Simulation summary

We ran rVV10 on trigonal ZrMoWO₈ (zirconium molybdenum tungsten oxide) (space group P3m1) (remark: doubtful: it relaxed to a cell whose proportions differ from the given one's by over 8%) and found that its enthalpy of formation is -2.58 eV per atom.
We ran r2SCAN on orthorhombic Ta-W-Ru compound Ta₄W₃Ru (space group Pmmm) and found that its real part of the dielectric function at 633 nm is -1.4 and its ε_2 at 633 nm is 25.
Experimentally, RbGe (P-43n) has a volume of 35.92 Å³/atom (296 K, diffraction). When hexagonal RbGe (rubidium germanide) (space group P6̄2m) is calculated with AM05, the volume per atom is 47.4 Å^3/atom.
We ran HSE06 on monoclinic GeO (space group P2₁/c) and found that its calculated VBM–CBM gap is 2.26 eV.
We ran r2SCAN on monoclinic Ti₃SnO₈ (titanium tin oxide) (space group P2) and found that its switching energy barrier ΔE (upper limit) is 80.2 meV atom⁻¹, its polar double-well depth (upper bound) is 80.2 meV atom⁻¹, its upper bound on the theoretical polarization switching field is 96.3 MV/cm and its nonpolar reference energy per atom above the polar state is 80.2 meV atom⁻¹.
When monoclinic Ni-Cu-Sn-Bi compound Ni₂Cu₄SnBi₇ (space group Pm) is calculated with mBEEF, the density of states within about 0.4 eV of the Fermi energy is 0.428 states/eV per atom.
When orthorhombic O₂Sb₂Sr₅ (space group Ima2) is calculated with r²SCAN+rVV10, the volume per atom is 29.2 Å^3/atom.
When tetragonal CaRu₄B₄ (calcium ruthenium boride) (space group P4₂/nmc) is calculated with r2SCAN, the maximum ρλ over the transport axes is 14.3 ×10⁻¹⁶ Ω m².
We ran PBEsol on tetragonal BaMgSnSe₄ (barium magnesium tin selenide) (space group P4/nbm) and found that its bulk modulus K is 24 GPa.
We ran r²SCAN+rVV10 on amorphous Zr47Ti31Hf11Y11 oxide (remark: a learned potential made the glass; this method failed its lab check; its conductivities tend to be low) and found that its diffuson thermal conductivity (Allen-Feldman) at 300 K is 0.986 W/m-K and its thermal diffusivity coefficient at 300 K is 0.392 mm²/s.
We ran r²SCAN+SOC on monoclinic BiGeTe₃ (space group C2/m) (remark: The undoped crystal's own electrons and holes change the coefficient by 10 μV/K or more up to 10²⁰ per cm³ at 300 K, up to 10²¹ at 600 K and up to 10²¹ at 900 K, and the second set's often at heavier doping and lower temperature too. Those values, of which some even have their sign reversed, hang on the overlap, and on giving electrons and holes the same relaxation time. r2SCAN can close a real gap. HSE06 gives these bands no gap) and found that its equilibrium electron-hole pair density of the undoped crystal at 600 K is 1.3e+20 cm⁻³ and its equilibrium electron-hole pair density of the undoped crystal at 900 K is 2.4e+20 cm⁻³.
When orthorhombic Ca-Pd-Au compound CaPd₃Au (space group Imma) is calculated with r2SCAN, the enthalpy of formation is -0.47 eV per atom.